Simulation summary

crystal  space group  system  measured  method  result
ordered Mg$_{0.125}$Zn$_{0.875}$O  No. 8  -  -  r2SCAN  electron–LO-phonon coupling constant α$_e$ 0.853; binding energy of the electron polaron 61 meV; polaron-renormalized electron effective mass 0.27 m₀; Fröhlich polaron coupling constant for holes 2.37; hole-polaron binding energy E$_b$ 174 meV; effective mass of the hole polaron 3.4 m₀
Hf$_4$AlGeN$_2$  No. 187  -  -  r2SCAN  density of states at the Fermi energy including spin-orbit interaction 0.33 per eV per atom
CuCoScF$_7$  No. 14  -  -  r2SCAN+U  mean atomic volume 12.2 A^3/atom
TaNSe  R-3m  at 600 K  -  r2SCAN+rVV10  heat-carrier mean free path (median) 30 nm; median group velocity v$_g$ of the heat carriers 2.5 km s⁻¹; median phonon scattering time for heat-carrying modes 10 ps
RuCu$_2$  No. 63  -  -  MACE-MPA-0 (machine-learned potential)  B$_0$ 181 GPa
Sr$_3$Sb$_2$Te$_2$S$_4$  No. 166  -  -  r2SCAN+rVV10  calculated bandgap energy 1.02 eV
Pt$_2$SnS$_6$  No. 12  Sb$_{\mathrm{Sn}}$, in the growth that favours it most  -  r2SCAN+rVV10 with HSE06 band edges  formation energy at the VBM for charge state +1 -0.86 eV; formation energy at the VBM for charge state 0 0.51 eV; formation energy at the VBM for charge state -1 2.31 eV
Au  No. 166  -  Au (Fm-3m): volume = 16.88 Å³/atom (293 K, diffraction)  GAM  mean atomic volume 18.9 A^3/atom
brown phase BaNd$_2$CuO$_5$  -  -  -  r2SCAN+U  number of 5p electrons per barium atom in filled states 5.9; mean energy of the filled barium 5p states measured from the valence band edge -11.61 eV; number of 5d electrons per neodymium atom in filled states 1.3; mean energy of the filled neodymium 5d states measured from the valence band edge -2.81 eV; number of 3d electrons per copper atom in filled states 9.2; mean energy of the filled copper 3d states measured from the valence band edge -4.08 eV
HfZrRh$_2$Sb$_2$  No. 160  at 600 K  -  r2SCAN  phonon frequency at 50% of cumulative κ$_{lat}$ (grain size 100 nm) 86 cm^-1; phonon frequency at 90% of cumulative κ$_{lat}$ (grain size 100 nm) 146 cm^-1
Bi$_2$MgPtO$_6$  No. 14  -  -  r2SCAN+SOC  undoped electrical conductivity over relaxation time at 900 K 0.00037 ×10¹⁸ per Ω m s
InAlP2S8  P222  -  -  r2SCAN+rVV10 and r2SCAN  position of the strongest Raman peak 150 cm^-1; % of total integrated Raman intensity in the dominant peak 21; scattering efficiency of the strongest Raman line 410 ×10⁻⁹ per cm per sr; sum of the scattering efficiencies of all Raman lines 1900 ×10⁻⁹ per cm per sr; ⟨ε$_∞$⟩ 3.89